{"formula": "rhombohedral MgZnSeS", "sg": "R3m", "case": "Cr-for-Mg substitution (CrMg), in the growth that favours it most", "xc": "r2SCAN with HSE06 band edges", "energy of defect formation with the Fermi level at the gap centre [eV]": 0.80}
{"formula": "monoclinic C14H8Se2", "sg": "P2_1/c", "case": "+2% biaxial strain in the (100) plane", "xc": "rVV10", "average volume per atom [A^3/atom]": 11.8, "expt.": "unstrained C14H8Se2 (P21/c): volume 12.07 Å³/atom (298 K, diffraction)"}
{"formula": "tetragonal Ag2BeGeS4", "sg": "I-4", "case": "H at an interstitial site (H_i), in the growth that favours it most", "xc": "r2SCAN with HSE06 band edges", "formation energy (charge +1, Fermi level at VBM) [eV]": 0.28, "formation energy (charge -1, Fermi level at VBM) [eV]": 3.82}
{"formula": "amorphous HfO2", "case": "interstitial Pt, mean over sites", "xc": "HSE", "remark": "this method failed its lab check; a learned potential made the glass", "donor level (+1/0) above E_v [eV]": 2.28, "donor level (+1/0) below E_c [eV]": 3.34, "acceptor level (0/−1) above E_v [eV]": 4.63, "acceptor level (0/−1) below E_c [eV]": 0.99, "transition level (+4/+2) above E_v [eV]": 1.19, "transition level (+4/+2) below E_c [eV]": 4.43}
{"formula": "orthorhombic tantalum rhodium silicide (TaRhSi)", "sg": "Pnma", "case": "conduction electrons", "xc": "HSE06 with spin–orbit coupling", "thermoelectric power (TEP) at 600 K with doping of 1e+18 per cubic centimetre [uV/K]": 7, "thermoelectric power (TEP) at 600 K with doping of 1e+19 per cubic centimetre [uV/K]": 7, "thermoelectric power (TEP) at 600 K with doping of 1e+20 per cubic centimetre [uV/K]": 5, "thermoelectric power (TEP) at 600 K with doping of 1e+21 per cubic centimetre [uV/K]": -14}
{"formula": "NaNiO2", "sg": "P21/c", "case": "+3% shear strain between [100] and [010]", "xc": "HSE12s", "maximum spin magnetic moment on a single atom [μ_B]": 0.989, "strain energy [meV atom⁻¹]": 1.790, "shear stress [GPa]": 2.025, "expt.": "unstrained NaNiO2 (monoclinic Jahn-Teller distorted layered structure, C2/m): ordered moment 1 μB (powder, for Ni, neutron diffraction)"}
{"formula": "(11-20)-oriented wurtzite BeO surface", "xc": "r²SCAN", "surface energy σ [J/m^2]": 1.62}
{"formula": "tetragonal intermetallic BaAg2In6", "sg": "P4/mmm", "xc": "r²SCAN", "shear modulus μ [GPa]": 14.2, "Young's modulus (Y) [GPa]": 38.6, "Poisson ratio": 0.36, "calculated density [g/cm^3]": 7.23, "K [GPa]": 46.6, "universal anisotropy": 1.4}
{"formula": "monoclinic TlH2I3", "sg": "C2/c", "xc": "r2SCAN+rVV10", "H–I nearest-neighbor distance [Å]": 1.74, "Tl–I nearest-neighbor distance [Å]": 3.43}
{"formula": "cubic intermetallic Ca3Zn", "sg": "Pm-3m", "xc": "vdW-DF3-opt1", "remark": "doubtful", "mean Fermi velocity ⟨v_F⟩ [10⁵ m/s]": 2.315}
{"formula": "tetragonal lithium zinc oxide (Li6ZnO4)", "sg": "P4_2/nmc", "xc": "r²SCAN", "electron effective mass in the ab plane [m_0]": 0.61, "m_e*[001] [m_0]": 0.64}
{"formula": "RbPbMoF6", "sg": "Imma", "xc": "r2SCAN+U shifted to the HSE06 gap", "absorption threshold for vertical transitions at α = 1 μm⁻¹ [eV]": 4.18, "calculated energy difference ΔE (absorption onset minus band gap) [eV]": 0.96, "absorption threshold for vertical transitions at α = 10 μm⁻¹ [eV]": 5.52, "α at 589 nm (direct transitions only) [per μm]": 0.00, "ideal solar cell efficiency for a 0.5 μm thick absorber with direct absorption only [%]": 0.3}
{"formula": "tetragonal intermetallic Pd6GaAl2", "sg": "P4_2/mnm", "xc": "r²SCAN", "average volume per atom [A^3/atom]": 14.4}
{"formula": "monoclinic intermetallic Hf2Ni3Al9", "sg": "C2/c", "xc": "r²SCAN", "plasma frequency [eV]": 2.25, "Fermi-surface rms average of v_F [×10⁵ m/s]": 2.90, "resistivity–mean free path product (ρλ) [×10⁻¹⁶ Ω m²]": 30.5, "minimum plasma frequency [eV]": 1.88, "maximum plasma frequency [eV]": 2.61, "figure of merit ρλ along the optimal transport axis [×10⁻¹⁶ Ω m²]": 23.4}
{"formula": "orthorhombic PbO", "case": "N-for-O substitution (NO)", "xc": "r2SCAN+rVV10 with HSE06 band edges", "acceptor level (0/−1) above E_v [eV]": 1.13, "acceptor level (0/−1) below E_c [eV]": 1.82}
{"formula": "amorphous Si2N2O", "case": "vanadium-for-Si substitution, mean over sites", "xc": "r²SCAN", "remark": "the same calculation in HSE06 failed its lab check in oxides; a learned potential made the glass", "donor level (+1/0) above E_v [eV]": 0.39, "acceptor level (0/−1) above E_v [eV]": 1.89, "double acceptor level (−1/−2) above E_v [eV]": 3.48}
{"formula": "ReAlGe", "sg": "P4/nmm", "case": "carriers: holes", "xc": "PBEsol, with the gap widened to HSE06's", "electronic part of the relative permittivity after widening the bandgap to that of HSE06": 18.2, "static dielectric constant with the band gap corrected to the HSE06 value": 42.0}
{"formula": "monoclinic cobalt nickel platinum germanide (Co2Ni3PtGe6)", "sg": "Pm", "xc": "MACE-MPA-0 (machine-learned potential)", "bulk modulus B [GPa]": 137}
{"formula": "tetragonal intermetallic SrCuZnGa2", "sg": "I-4m2", "xc": "HSE", "min. optical phonon freq. at Γ (imag. as negative) [cm⁻¹]": 53.83}
{"formula": "tetragonal intermetallic Au14ZnIn", "sg": "P4/mmm", "xc": "r²SCAN", "calculated band gap E_g [eV]": 0.00}
{"formula": "β-Sn", "sg": "I41/amd", "case": "+1.2% uniaxial strain along [001]", "xc": "PBEsol+D3", "DOS within ~0.2 eV of E_F [states/eV per atom]": 0.485, "mean Fermi velocity ⟨v_F⟩ [10⁵ m/s]": 12.36}
{"formula": "tetragonal ZnGeAs2", "sg": "P-4m2", "case": "at 600 K", "xc": "r²SCAN", "κ_L ∥ a (within one 100 nm grain) [W/mK]": 6.8, "lattice thermal conductivity along the b axis within a single 100 nm grain [W/mK]": 6.8, "lattice thermal conductivity along the c axis within a single 100 nm grain [W/mK]": 5.2}
{"formula": "Cu2In2SiS6", "sg": "Cc", "case": "at 300 K", "xc": "r²SCAN", "Λ_median of heat-carrying phonons [nm]": 52, "median v_g (heat carriers) [km s⁻¹]": 2.2, "median τ of heat-carrying phonons [ps]": 20}
{"formula": "tetragonal intermetallic TiMnCo2", "sg": "P4/mmm", "xc": "r²SCAN", "V_zz at the Ti nucleus [×10²¹ V/m²]": 0.62, "quadrupole asymmetry parameter for titanium": 0.00, "magnitude of C_Q(Ti) [MHz]": 3.70, "max. NQR freq. (Ti) [MHz]": 0.792, "V_zz at the Mn nucleus [×10²¹ V/m²]": -0.50, "quadrupole asymmetry parameter for manganese": 0.00}